r2SCAN+rVV10 run on amorphous Si79Al21 oxynitride with 32% N (remark: a learned potential made the glass) finished: vibrational entropy S_vib at 300 K = 1.49 k_B per atom, zero-point energy per atom = 104 meV atom⁻¹
DFT-r2SCAN run on La4RhGe [C2/c] finished: energy above the convex hull = 78 meV atom⁻¹, atomisation energy per atom = 4.80 eV per atom, DOS at EF = 0.73 per eV per atom, γ_bare = 10.32 mJ/(mol K²), D_calc = 6.89 g/cm3
DFT-r2SCAN run on VPt6Ga [P4/mmm] finished: energy above the convex hull = 0.0 meV atom⁻¹, atomisation energy per atom = 5.72 eV per atom, DOS at EF = 0.63 per eV per atom, γ_bare = 11.92 mJ/(mol K²), D_calc = 18.05 g/cm3, E_form (SOC) = -0.494 eV per atom
PBEsol+DMFT run on Zr3Ag2PdAl3 [P-62m], lattice parameters set to Zr3Rh2PdAl3 values finished: coefficient of the T-linear term in the electronic heat capacity = 9.783 mJ/(mol K²)
r2SCAN+rVV10 run on a-Ga28Sb27Se6Te39 (remark: a learned potential made the glass) finished: vibrational entropy S_vib at 300 K = 5.38 k_B per atom, zero-point energy per atom = 21.5 meV atom⁻¹
DFT-r2SCAN run on Fe2CoPdPt4 [P4mm] finished: energy above the convex hull = 37 meV atom⁻¹, atomisation energy per atom = 5.35 eV per atom, DOS at EF = 0.74 per eV per atom, γ_bare = 13.92 mJ/(mol K²), D_calc = 15.61 g/cm3, E_form (SOC) = -0.227 eV per atom
DFT-r2SCAN run on La2Si [Pnma] finished: energy above the convex hull = 13 meV atom⁻¹, atomisation energy per atom = 4.76 eV per atom, DOS at EF = 0.53 per eV per atom, γ_bare = 3.75 mJ/(mol K²), D_calc = 5.59 g/cm3
r2SCAN+rVV10 run on a-Si0.92N0.08 (2.439 g/cc) (remark: a learned potential made the glass) finished: vibrational entropy S_vib at 300 K = 2.33 k_B per atom, zero-point energy per atom = 64.9 meV atom⁻¹
DFT-r2SCAN run on KLi6TaO6 [R-3m] finished: entropy of lattice vibrations at 50 K = 11 J/(mol K), entropy of lattice vibrations at 100 K = 43 J/(mol K), entropy of lattice vibrations at 200 K = 130 J/(mol K), entropy of lattice vibrations at 298 K = 218 J/(mol K), entropy of lattice vibrations at 600 K = 421 J/(mol K), entropy of lattice vibrations at 1000 K = 589 J/(mol K)
DFT-r2SCAN run on UAu2Si2 [P4/nmm] finished: energy above the convex hull = 40 meV atom⁻¹, atomisation energy per atom = 4.68 eV per atom, DOS at EF = 0.44 per eV per atom, γ_bare = 5.25 mJ/(mol K²), D_calc = 12.01 g/cm3, E_form (SOC) = -0.364 eV per atom [measured: UAu2Si2 (I4/mmm): Sommerfeld coefficient = 150 mJ/(mol K²) (roughly, below 7 K, from the heat capacity, on a single crystal)]
DFT-r2SCAN run on La(SO4)Cl [P21/c] finished: entropy of lattice vibrations at 50 K = 15.4 J/(mol K), entropy of lattice vibrations at 100 K = 49.7 J/(mol K), entropy of lattice vibrations at 200 K = 109.9 J/(mol K), entropy of lattice vibrations at 298 K = 155.4 J/(mol K), entropy of lattice vibrations at 600 K = 252.7 J/(mol K), entropy of lattice vibrations at 1000 K = 335.3 J/(mol K)
r2SCAN+rVV10 run on MgZr4Te8 [C2/m] finished: energy above the convex hull = 4 meV atom⁻¹, atomisation energy per atom = 4.58 eV per atom, DOS at EF = 0.40 per eV per atom, γ_bare = 12.2 mJ/(mol K²), D_calc = 6.13 g/cm3, E_form (SOC) = -1.052 eV per atom
PBEsol+DMFT run on vanadium(IV) telluride (VTe2) [P-6m2], lattice parameters set to MoTe2 values finished: coefficient of the T-linear term in the electronic heat capacity = 21.210 mJ/(mol K²)
DFT-r2SCAN run on YCuAg2 [Cmcm] finished: energy above the convex hull = 31 meV atom⁻¹, atomisation energy per atom = 3.67 eV per atom, DOS at EF = 0.48 per eV per atom, γ_bare = 4.52 mJ/(mol K²), D_calc = 8.10 g/cm3
PBEsol+DMFT run on NiCo6Ag [P4/mmm], 9 GPa finished: coefficient of the T-linear term in the electronic heat capacity = 177.76 mJ/(mol K²)
DFT-r2SCAN run on Dy3Os [Pnma] (remark: 4f levels left out) finished: energy above the convex hull = 0.0 meV atom⁻¹, DOS at EF = 0.63 per eV per atom, γ_bare = 5.96 mJ/(mol K²), D_calc = 10.73 g/cm3, E_form (SOC) = -0.313 eV per atom